{"formula": "Hg₂WO₄", "sg": "No. 15", "xc": "HSE06", "calculated band gap Eg [eV]": 2.95}
{"formula": "a-Si₀.₆₃Mg₀.₂₄La₀.₁₃O₀.₈₈₃N₀.₅₄₁", "xc": "a learned potential", "volumetric mass density [g/cc]": 3.405, "atomic density (N) [atoms/nm³]": 78.586, "mean cationic coordination number": 4.611}
{"formula": "WPt₂Cu", "sg": "No. 123", "case": "+1.5% (100) biaxial strain", "xc": "r2SCAN", "wavenumber of the lowest-lying optical phonon at the Brillouin zone centre (negative if imaginary) [cm-1]": 93.02}
{"formula": "Mg₂PN₃(100) with a MgO₂H₂(0001) overlayer", "xc": "r²SCAN+rVV10 with HSE06 band edges", "hole barrier from the film into the substrate [eV]": -3.04, "electron barrier from the substrate into the film [eV]": -1.64}
{"formula": "Ca2VO4", "sg": "Pbam", "case": "(201) surface, ending in Ca over O", "xc": "r²SCAN+U", "position of filled surface states above the valence band edge [eV]": 0.65, "scalar surface stress ½ Tr f (positive if tensile) [N/m]": 0.7}
{"formula": "Sn₆AsTe₃Se₂", "sg": "No. 12", "xc": "r²SCAN+rVV10", "color coordinate L*": 88, "CIELAB a*": 1, "b* (CIELAB color)": 2, "CIELAB chroma": 2}
{"formula": "fluorite-type PtAl₂", "xc": "RPA@r²SCAN", "ΔEf [eV atom⁻¹]": -0.90, "experiment": "formation enthalpy = -252 kJ/mol, or -0.8706 eV/atom (quoted from the de Boer and Pretorius compilations)"}
{"formula": "C₉H₂₄CoNP₂S", "sg": "No. 2", "xc": "HSE06", "calculated minimum direct band gap [eV]": 4.17, "calculated Eg (with SOC) [eV]": 4.10}
{"formula": "Ti₂WNi", "sg": "No. 123", "xc": "PET-OMat-S (machine-learned potential)", "wavenumber of the lowest-lying optical phonon at the Brillouin zone centre (negative if imaginary) [cm-1]": 141.5}
{"formula": "V6ZnAl", "sg": "Amm2", "xc": "r2SCAN", "electron occupation of the 3d subshell per vanadium atom": 4.0, "centroid of the occupied V 3d PDOS (EF = 0) [eV]": -1.49, "electron occupation of the 3d subshell per zinc atom": 9.9, "centroid of the occupied Zn 3d PDOS (EF = 0) [eV]": -7.00, "electron occupation of the 3p subshell per aluminum atom": 2.8, "centroid of the occupied Al 3p PDOS (EF = 0) [eV]": -2.60}
{"formula": "Ag₂CdGaF₈", "sg": "No. 10", "xc": "r2SCAN", "calculated minimum direct band gap [eV]": 0.47}
{"formula": "BaAuSe₃", "sg": "No. 11", "case": "valence-band holes", "xc": "r²SCAN+SOC", "remark": "The undoped crystal's own electrons and holes change the coefficient by 10 μV/K or more up to 10²¹ per cm³ at 300 K, up to 10²¹ at 600 K and up to 10²¹ at 900 K, and the second set's often at heavier doping and lower temperature too. Those values, of which some even have their sign reversed, hang on the overlap, and on giving electrons and holes the same relaxation time. r2SCAN can close a real gap. HSE06 gives these bands no gap", "thermopower at 900 K for a doping level of 1e+18 cm⁻³ [uV/K]": 1, "thermopower at 900 K for a doping level of 1e+19 cm⁻³ [uV/K]": 1, "thermopower at 900 K for a doping level of 1e+20 cm⁻³ [uV/K]": 0, "thermopower at 900 K for a doping level of 1e+21 cm⁻³ [uV/K]": -14}
{"formula": "alpha-GaTe", "xc": "derived from AMSET without the carriers' screening of phonons (r²SCAN's bands fitted to HSE06's, with spin-orbit coupling), and from the phonons' Boltzmann equation (r²SCAN+rVV10)", "dimensionless figure of merit at 600 K, optimized over hole concentration, with the phonon thermal conductivity scaled from 300 K": 0.25}
{"formula": "ZnAl₄GeN₆", "sg": "No. 8", "case": "Vac_Al (q = 0) (site 1 of 2), pure-element reservoirs, 36-atom supercell", "xc": "r²SCAN+rVV10", "remark": "doubtful: it includes the strain energy of another functional's geometry", "energy of formation [eV]": 9.23}
{"formula": "KNaPrNbO5", "sg": "P4/nmm", "xc": "r2SCAN", "one-dimensional r.m.s. amplitude of vibration of potassium atoms at 298 K [Å]": 0.163, "one-dimensional r.m.s. amplitude of vibration of sodium atoms at 298 K [Å]": 0.095, "one-dimensional r.m.s. amplitude of vibration of praseodymium atoms at 298 K [Å]": 0.075, "one-dimensional r.m.s. amplitude of vibration of niobium atoms at 298 K [Å]": 0.070, "one-dimensional r.m.s. amplitude of vibration of oxygen atoms at 298 K [Å]": 0.098}
{"formula": "Cs₂MnVS₄", "sg": "No. 70", "xc": "r²SCAN+rVV10", "fully spin-polarised energy range at the top of the valence band [eV]": 0.54, "fully spin-polarised energy range at the bottom of the conduction band [eV]": 0.67}
{"formula": "Li₂Au₅Cd", "sg": "No. 139", "xc": "r2SCAN", "average Li Bader charge [e]": 0.88, "average Au Bader charge [e]": -0.43, "average Cd Bader charge [e]": 0.39}
{"formula": "BaHgZn₂Ga", "sg": "No. 44", "case": "2 GPa", "xc": "PBEsol", "wavenumber of the lowest-lying optical phonon at the Brillouin zone centre (negative if imaginary) [cm-1]": 47.74}
{"formula": "Ba₈Si₆Bi", "sg": "No. 60", "xc": "r2SCAN", "spin contribution to the total magnetic moment with SOC [μB per formula unit]": 0.98}
{"formula": "FrRb₂HgF₆", "sg": "No. 14", "xc": "r2SCAN", "cell volume per atom [Å^3/atom]": 22.2}
{"formula": "AgHgPO₄", "sg": "No. 43", "xc": "r2SCAN", "stiffness matrix element C44 [GPa]": 12.9, "stiffness matrix element C55 [GPa]": 0.6, "stiffness matrix element C66 [GPa]": 33.4}
{"formula": "Ag₂Ga₂Se₃S", "sg": "No. 5", "case": "valence-band holes", "xc": "r²SCAN+SOC", "remark": "The undoped crystal's own electrons and holes change the coefficient by 10 μV/K or more up to 10¹⁸ per cm³ at 900 K, and the second set's often at heavier doping and lower temperature too. Those values hang on the gap, and on giving electrons and holes the same relaxation time. r2SCAN usually makes a gap too narrow. HSE06 gives these bands a gap of 1.61 eV", "thermopower at 600 K for a doping level of 1e+18 cm⁻³ [uV/K]": 640, "thermopower at 600 K for a doping level of 1e+19 cm⁻³ [uV/K]": 444, "thermopower at 600 K for a doping level of 1e+20 cm⁻³ [uV/K]": 265, "thermopower at 600 K for a doping level of 1e+21 cm⁻³ [uV/K]": 128}
{"formula": "La₈GeAs₃Te₄", "sg": "No. 166", "xc": "r²SCAN+rVV10", "average QTAIM atomic volume of La [Å³]": 23.9, "average QTAIM atomic volume of Ge [Å³]": 37.0, "average QTAIM atomic volume of As [Å³]": 36.1, "average QTAIM atomic volume of Te [Å³]": 42.6}
{"formula": "La2PdPtO6", "sg": "C2/m", "xc": "r2SCAN", "calculated minimum direct band gap [eV]": 0.97, "calculated Eg (with SOC) [eV]": 1.00}
{"formula": "CaIn(BO₃)₂", "sg": "No. 148", "xc": "HSE06", "maximum absolute site-projected moment within O spheres [μB]": 0.12}
{"formula": "Pt₂Pd₃Si₄", "sg": "No. 156", "case": "2.5 GPa", "xc": "PET-OMat-S (machine-learned potential)", "cell volume per atom [Å^3/atom]": 16.1}
{"formula": "CuTe(001) grown on SiS₂(010)", "xc": "r²SCAN+rVV10", "remark": "this method failed a lab check: work of separation", "work per unit area to separate the interface into two free surfaces [J m⁻²]": 0.24}
{"formula": "Mn₂₃C₆", "sg": "No. 225", "xc": "r2SCAN", "remark": "the magnetic order is undecided", "highest magnetic moment on any atom [μB]": 3.55, "volume magnetization μ0M [T]": 0.33, "abs(P(EF)) [%]": 20}
{"formula": "YbIr₂", "sg": "No. 227", "xc": "r2SCAN", "electron occupation of the 5d subshell per ytterbium atom": 2.1, "centroid of the occupied Yb 5d PDOS (EF = 0) [eV]": -3.25, "electron occupation of the 4f subshell per ytterbium atom": 13.5, "centroid of the occupied Yb 4f PDOS (EF = 0) [eV]": -0.87, "electron occupation of the 5d subshell per iridium atom": 7.9, "centroid of the occupied Ir 5d PDOS (EF = 0) [eV]": -2.98}
{"formula": "Pd₃Zn₅", "sg": "No. 69", "xc": "r2SCAN", "average Pd Bader charge [e]": -0.53, "average Zn Bader charge [e]": 0.32}
{"formula": "HfTi₂Pd₄Sb₄", "sg": "No. 121", "xc": "r²SCAN+SOC", "remark": "The undoped crystal's own electrons and holes change the coefficient by 10 μV/K or more up to 10¹⁸ per cm³ at 600 K and up to 10¹⁹ at 900 K, and the second set's often at heavier doping and lower temperature too. Those values hang on the gap, and on giving electrons and holes the same relaxation time", "S_undoped(600 K) [uV/K]": 103, "S_undoped(900 K) [uV/K]": 69}
{"formula": "Cs₂CrCl₄", "sg": "No. 139", "xc": "r²SCAN+U+rVV10", "N(EF) [per eV per atom]": 0.098}